* KYbP2O7·2H2O (P2_1/c, monoclinic): r2SCAN meta-GGA (remark: the magnetic order is undecided) maximum on-site magnetic moment 0.96 μB, net magnetization 0.06 T, energy of the lowest non-ferromagnetic order relative to the ferromagnetic state 0.0 meV per magnetic atom
* Pt2In2Ga (Immm): r2SCAN meta-GGA principal EFG component Vzz at the In site -4.49 ×10²¹ V/m², (Vxx − Vyy)/Vzz at the In site 0.81, magnitude of the In quadrupole coupling constant 83.9 MHz, highest-frequency In NQR line 13.2 MHz, principal EFG component Vzz at the Ga site 17.7 ×10²¹ V/m², (Vxx − Vyy)/Vzz at the Ga site 0.62
* lanthanum yttrium oxide (LaY3O8) (Cm, monoclinic): mBJ mh* (harmonic average over directions) 1.764 m₀
* Hf8Sb2As (C2/m, monoclinic): r2SCAN meta-GGA Drude plasma energy ħΩ_p 2.94 eV, r.m.s. Fermi speed 3.42 ×10⁵ m/s, bulk resistivity × electron mean free path 20.5 ×10⁻¹⁶ Ω m², ωp,min 2.04 eV, ħω_p (max) 4.06 eV, ρλ product along the best axis 11.6 ×10⁻¹⁶ Ω m²
* Rb5Pb3Br12 (P-62m): r2SCAN+rVV10 principal EFG component Vzz at the Pb site 10.6 ×10²¹ V/m², (Vxx − Vyy)/Vzz at the Pb site 0.93
* palladium silicide (Pd3Si) (Pnma, orthorhombic): r2SCAN + SOC (remark: The undoped crystal's own electrons and holes change the coefficient by 10 μV/K or more up to 10²¹ per cm³ at 300 K, up to 10²¹ at 600 K and up to 10²¹ at 900 K, and the second set's often at heavier doping and lower temperature too. Those values, of which some even have their sign reversed, hang on the overlap, and on giving electrons and holes the same relaxation time) undoped Seebeck coefficient α at 300 K (scattering rate ∝ DOS) -1 μV K⁻¹, undoped Seebeck coefficient α at 600 K (scattering rate ∝ DOS) 2 μV K⁻¹, undoped Seebeck coefficient α at 900 K (scattering rate ∝ DOS) 1 μV K⁻¹
* BaMnGe2S6 (C2/c, monoclinic): r2SCAN meta-GGA ratio of bulk modulus to shear modulus 1.93, vl 4.60 km/s, transverse acoustic velocity 2.55 km/s, average speed of sound 2.84 km/s, ΘD 294 K, theoretical minimum κL 0.65 W m⁻¹ K⁻¹
* Yb(100) [Fm-3m]/CaS(100) [Fm-3m] stack: r2SCAN+rVV10 (remark: this method failed a lab check: work of separation) interface separation energy 0.678 J m-2
* CrTi5(PO4)6 (P1, triclinic): r2SCAN+U shifted to the HSE06 gap static index of refraction (electronic only) 2.12, high-frequency dielectric constant ε∞ 4.50, optical anisotropy Δn in the long-wavelength limit 0.877, 589 nm birefringence 1.634, optical absorption edge at 1 μm⁻¹ (direct transitions only) 1.34 eV, calculated optical absorption onset relative to Eg 0.03 eV
* SnAg intermetallic (P6_3/mmc, hexagonal): HSEsol calculated E_gap 0.0 eV
* C9H18S2Te (P2_1, monoclinic): r2SCAN+rVV10 effective mass of electrons 2.70 m₀
* lutetium yttrium oxide (LuY7O12) (I2_12_12_1, orthorhombic): r2SCAN meta-GGA one-dimensional rms displacement of Lu atoms at 0 K 0.029 Å, one-dimensional rms displacement of Y atoms at 0 K 0.034 Å, one-dimensional rms displacement of O atoms at 0 K 0.054 Å
* Li2NiGeO4 (P4122): r2SCAN meta-GGA B0 144 GPa
* thulium lead carbide (Tm3PbC) (Pm-3m, cubic), V_Tm⁰ center, Tm-rich: r2SCAN meta-GGA defect formation energy 1.6 eV
* C10H3Cl6NO (P2_1, monoclinic): r2SCAN+rVV10 E_hull 225 meV per atom, atomization energy per atom 4.87 eV atom⁻¹, calculated density 1.88 g/cc
* NiPd2Ag intermetallic (P4/mmm, tetragonal), (111) surface: r2SCAN meta-GGA workfunction 4.7 eV
* P42/mnm ZnF2(110) on P4/nmm LaOBr(001), fit 2: r2SCAN+rVV10 with HSE06 band edges valence band offset of ZnF2 with respect to LaOBr -2.09 eV, conduction band offset of ZnF2 with respect to LaOBr -0.964 eV
* ScPtIn5 intermetallic (P4/mmm, tetragonal): r2SCAN meta-GGA principal EFG component Vzz at the Sc site -0.28 ×10²¹ V/m², (Vxx − Vyy)/Vzz at the Sc site 0.00, magnitude of the Sc quadrupole coupling constant 1.47 MHz, highest-frequency Sc NQR line 0.314 MHz
* YAB (YAl3(BO3)4) (R32, rhombohedral): r2SCAN meta-GGA orientation-averaged linear expansion coefficient α(300 K) 4.3 10⁻⁶/K, mean αL (300–1000 K) 5.9 10⁻⁶/K, direction-averaged linear thermal expansivity at 300 K from a full quasi-harmonic calculation 4.3 10⁻⁶/K, average Gruneisen parameter at 300 K 0.91, thermal pressure slope αV·KT at 300 K 2.4 MPa/K, relative volume increase due to zero-point motion 0.86 % of volume [lab value: linear thermal expansion coefficient = 12.5 10⁻⁶/K (single crystal, along c)]
* indium palladium bismuth antimonide (InPd4BiSb2) (P1, triclinic): DFT (PBEsol) formation energy per atom -0.4 eV atom⁻¹
* NbSn2 intermetallic (Fddd, orthorhombic): r2SCAN meta-GGA one-dimensional rms displacement of Nb atoms at 298 K 0.066 Å, one-dimensional rms displacement of Sn atoms at 298 K 0.106 Å
* P3121 BeF2(10-11) on Fm-3m LiI(100): r2SCAN+rVV10 interface separation energy 0.591 J m-2, shortest nearest-neighbour distance across the interface 1.78 Å
* K3SiTe3 (C2/m, monoclinic): r2SCAN meta-GGA mean atomic volume 38 Å³ per atom [lab value: volume = 37.13 Å³/atom (diffraction)]
* zinc-blende MnSe (F-43m, cubic), for T = 300 K: r2SCAN meta-GGA ω at 50% κph accumulation 35 1/cm, ω at 90% κph accumulation 73 1/cm